{"compound": "Zr₄C₂O", "space_group": "#12", "method": "r2SCAN meta-GGA", "elongation of the equilibrium shape": 1.01, "flatness of the equilibrium shape": 1.18, "share of the equilibrium shape on its main form of face [%]": 42, "mean surface energy of the equilibrium shape [J/m²]": 1.908, "formation energy of a 5 nm particle [eV per atom]": -1.196, "sphericity of the equilibrium shape": 0.89}
{"compound": "La₂TaNb₃Au₄ intermetallic", "space_group": "#21", "system": "lattice fixed to that of La₂TaNb₃Ir₄", "method": "PET-OMat-S (machine-learned potential)", "lowest optical phonon at the zone centre (negative if imaginary) [cm⁻¹]": -72.90}
{"compound": "TiSn₃O₈ (titanium tin oxide)", "space_group": "#71", "system": "Sb_Sn, Wyckoff site 2b, x = 0, y = 0.5, z = 0.5, growth conditions minimizing the defect formation energy", "method": "r2SCAN with HSE06 band edges", "formation energy with Fermi level at valence band top (charge +1) [eV]": -2.96, "formation energy with Fermi level at valence band top (charge -1) [eV]": 3.83}
{"compound": "Bi₂Te₃ (bismuth telluride)", "space_group": "#12", "method": "r2SCAN+rVV10", "elastic constant (C11) [GPa]": 41.4, "elastic constant (C12) [GPa]": 7.7, "elastic constant (C13) [GPa]": 12.7, "elastic constant (C22) [GPa]": 68.0, "elastic constant (C23) [GPa]": 22.4, "elastic constant (C33) [GPa]": 36.1}
{"compound": "Al₃O₃N(011̄2) surface", "space_group": "#166", "method": "r2SCAN meta-GGA", "remark": "may be polar", "surface energy [J/m2]": 2.0}
{"compound": "Co₅NiPt₄ intermetallic", "space_group": "#47", "method": "r2SCAN meta-GGA", "net moment [μB/atom]": 1.2}
{"compound": "AgInGeTe₄", "space_group": "#82", "system": "Sb_Ge, at the chemical potential limit most favorable to the defect", "method": "r2SCAN+rVV10 with HSE06 band edges", "remark": "further charges may be stable", "formation energy with Fermi level in mid gap [eV]": 0.92}
{"compound": "FeGe₂ (iron digermanide)", "space_group": "#140", "system": "double counting: fixed, kelvin: 600", "method": "r2SCAN+DMFT at 600 K with a fixed double counting, paramagnetic", "paramagnet's gap by DMFT [eV]": 0.0, "paramagnet's largest lasting local moment along one axis by DMFT [μB]": 0.92, "experiment": "FeGe2 (I4/mcm): band gap = 0 eV (metallic, no gap)"}
{"compound": "MnFeOTe", "space_group": "#11", "method": "r2SCAN meta-GGA", "net moment [μB/atom]": 0.3}
{"compound": "Cs3Na2SnP3", "space_group": "Cmce", "method": "r2SCAN+rVV10", "field gradient Vzz (Sn) [×10²¹ V/m²]": -7.38, "field gradient's asymmetry (Sn)": 0.94}
{"compound": "Pt₈In₂As (platinum indium arsenide)", "space_group": "#123", "method": "r2SCAN meta-GGA", "width of hyperbolic range [eV]": 0.00, "mean interband ε2 from 800 to 2500 nm": 38}
{"compound": "double perovskite Ca₂InOsO₆", "method": "r2SCAN meta-GGA", "elastic constant (C11) [GPa]": 244, "elastic constant (C12) [GPa]": 135, "elastic constant (C13) [GPa]": 106, "elastic constant (C22) [GPa]": 286, "elastic constant (C23) [GPa]": 110, "elastic constant (C33) [GPa]": 270}
{"compound": "Ba₂ZnSb₂ (barium zinc antimonide)", "space_group": "#72", "system": "conduction-band electrons", "method": "HSE06 with spin–orbit coupling", "Seebeck coefficient at 300 K (doping 1e+18 per cm³) [μV/K]": -494, "Seebeck coefficient at 300 K (doping 1e+19 per cm³) [μV/K]": -302, "Seebeck coefficient at 300 K (doping 1e+20 per cm³) [μV/K]": -139, "Seebeck coefficient at 300 K (doping 1e+21 per cm³) [μV/K]": -43}
{"compound": "Ge9C7", "space_group": "P3m1", "method": "HSE06 hybrid DFT", "remark": "doubtful: it includes the strain energy of another functional's geometry", "energy of formation [eV/atom]": 0.8}
{"compound": "Ta₈Al₁₆C₂₁ (tantalum aluminum carbide)", "space_group": "#8", "system": "spin-restricted", "method": "r2SCAN meta-GGA", "volume [Å³/atom]": 11}
{"compound": "V₁₂MoAl₃ intermetallic", "space_group": "#47", "method": "r2SCAN meta-GGA", "mean Bader charge (V) [e]": 0.21, "mean Bader charge (Mo) [e]": -1.41, "mean Bader charge (Al) [e]": -0.38}
{"compound": "Ca₃Pt₂Ga₂ intermetallic", "space_group": "#57", "method": "r2SCAN meta-GGA", "volume [Å³/atom]": 22}
{"compound": "ordered CaIn₀.₅Al₀.₅", "space_group": "#123", "method": "r2SCAN meta-GGA", "energy of formation [eV/atom]": -0.4}
{"compound": "AgPdF₄ (silver palladium fluoride)", "space_group": "#12", "method": "r2SCAN meta-GGA", "electron density of states mass [m_e]": 2.4, "effective density of conduction states at 300 K [per cm³]": 9.5e+19, "distance to the next conduction band of its spin [eV]": 0.58, "hole mass [m_e]": 2.6, "hole density of states mass [m_e]": 4.7, "effective density of valence states at 300 K [per cm³]": 2.5e+20}
{"compound": "tetragonal BaTiO₃(110)/SnO₂(110) stack, fit 2", "method": "r2SCAN+rVV10 with HSE06 band edges", "valence offset (film less substrate) [eV]": 0.476, "conduction offset (film less substrate) [eV]": 0.908}
{"compound": "CaCo4B4", "space_group": "P42/n", "method": "r2SCAN meta-GGA", "volume [Å³/atom]": 10}
{"compound": "amorphous SnO₂-In₂O₃-SiO₂ (molar ratio 85.2:9.3:5.5)", "method": "r2SCAN+rVV10", "remark": "a learned potential made the glass", "mean Born charge (In) [e]": 3.37, "mean Born charge (O) [e]": -2.06, "mean Born charge (Si) [e]": 3.43, "mean Born charge (Sn) [e]": 4.10}
{"compound": "C₃H₉Cl₂CuNO₂", "space_group": "#14", "method": "r2SCAN+rVV10", "mean electron mass [m_e]": 46.00}
{"compound": "okayamalite (Ca₂B₂SiO₇)", "system": "(100) slab, film 3.5 angstroms in thickness", "method": "HSEsol", "surface ionization energy [eV]": 7.1}
{"compound": "Cs₂GeP₄O₁₃", "space_group": "#2", "method": "r2SCAN meta-GGA", "static permittivity": 6}
{"compound": "Zr₃Ni₄Ge₄ (zirconium nickel germanide)", "space_group": "#71", "method": "PET-OMat-S (machine-learned potential)", "lowest optical phonon at the zone centre (negative if imaginary) [cm⁻¹]": 68.31}
{"compound": "MgAl₂S₄ (magnesium thioaluminate)", "space_group": "#166", "system": "V_Mg", "method": "r2SCAN+rVV10 with HSE06 band edges", "remark": "further charges may be stable", "zero phonon line (electron capture at charge -1) [eV]": 1.59, "relaxation energy (electron capture at charge -1) [eV]": 0.54, "mean phonon energy (electron capture at charge -1) [meV]": 42, "lower bound on the Huang Rhys factor (electron capture at charge -1)": 13.0, "classical barrier to nonradiative capture (electron capture at charge -1) [eV]": 0.50, "emission peak if radiative (electron capture at charge -1) [eV]": 1.04}
{"compound": "BaCu₄P₂ (barium copper phosphide)", "space_group": "#166", "method": "HSE06 hybrid DFT", "energy of formation [eV/atom]": -0.5}
{"compound": "TiAl₅TaFe₂ intermetallic", "space_group": "#8", "method": "r2SCAN meta-GGA", "mean distance from the Fe site to its 8 nearest neighbours [Å]": 2.567}
{"compound": "BeSiAsP", "space_group": "#9", "method": "r2SCAN meta-GGA", "bulk over shear modulus": 1.31, "longitudinal sound speed [km/s]": 7.44, "transverse sound speed [km/s]": 4.58, "mean sound speed [km/s]": 5.05, "Debye temperature [K]": 577, "minimum lattice thermal conductivity [W/(m K)]": 1.4}
{"compound": "Ca₃CdSe₄ (calcium cadmium selenide)", "space_group": "#123", "method": "r2SCAN+rVV10", "field gradient Vzz (Cd) [×10²¹ V/m²]": -2.05, "field gradient's asymmetry (Cd)": 0.00}
{"compound": "Ti₆Ga₂N (titanium gallium nitride)", "space_group": "#123", "method": "v2-sregTM", "density of states within about 0.4 eV of the Fermi level [states/eV per atom]": 1.053}